Calculated properties

cubic GaMo<sub>4</sub>Se<sub>4</sub>S<sub>4</sub> in F-43m, cubic / HSE06 / magnitude of the largest Mo magnetic moment within atomic spheres: 0.20 μB
TlMnGe2Cl8 in P-1 / HSE06 / magnitude of the largest Mn magnetic moment within atomic spheres: 3.71 μB
monoclinic RbCuIrBr<sub>6</sub> in C2, monoclinic / HSE06 / magnitude of the largest Cu magnetic moment within atomic spheres: 0.61 μB
tetragonal CuGaRhO<sub>4</sub> in P4<sub>1</sub>22, tetragonal / HSE06 / magnitude of the largest Cu magnetic moment within atomic spheres: 0.76 μB
Cs3LiCd2F9 in P-3m1 / HSE06 / magnitude of the largest F magnetic moment within atomic spheres: 0.11 μB
tetragonal ZnIrTaO<sub>6</sub> in P4<sub>2</sub>nm, tetragonal / HSE06 / magnitude of the largest Ir magnetic moment within atomic spheres: 0.85 μB / magnitude of the largest O magnetic moment within atomic spheres: 0.16 μB
monoclinic tricobalt tellurate in C2/c, monoclinic / HSE06 / magnitude of the largest Co magnetic moment within atomic spheres: 2.61 μB [observed: Co3TeO6 (R3): ordered moment 2.87 μB (for Co, 1.5 K, neutron powder diffraction)]
CeLi$_{2}$CsCl$_{6}$ in R$\bar{3}$, #148 / HSE06 / magnitude of the largest Ce magnetic moment within atomic spheres: 0.98 μB
cubic Cu<sub>5</sub>FeO<sub>8</sub> in F-43m, cubic / HSE06 / magnitude of the largest Fe magnetic moment within atomic spheres: 3.80 μB / magnitude of the largest Cu magnetic moment within atomic spheres: 1.00 μB / magnitude of the largest O magnetic moment within atomic spheres: 0.56 μB
orthorhombic vanadium dioxide in Imm2, orthorhombic / HSE06 / magnitude of the largest V magnetic moment within atomic spheres: 1.25 μB / magnitude of the largest O magnetic moment within atomic spheres: 0.16 μB
tetragonal BaFeF<sub>6</sub> in I4/mmm, tetragonal / HSE06 / magnitude of the largest Fe magnetic moment within atomic spheres: 3.27 μB
graftonite ferrous phosphate in P2<sub>1</sub>/c, monoclinic / HSE06 / magnitude of the largest Fe magnetic moment within atomic spheres: 3.41 μB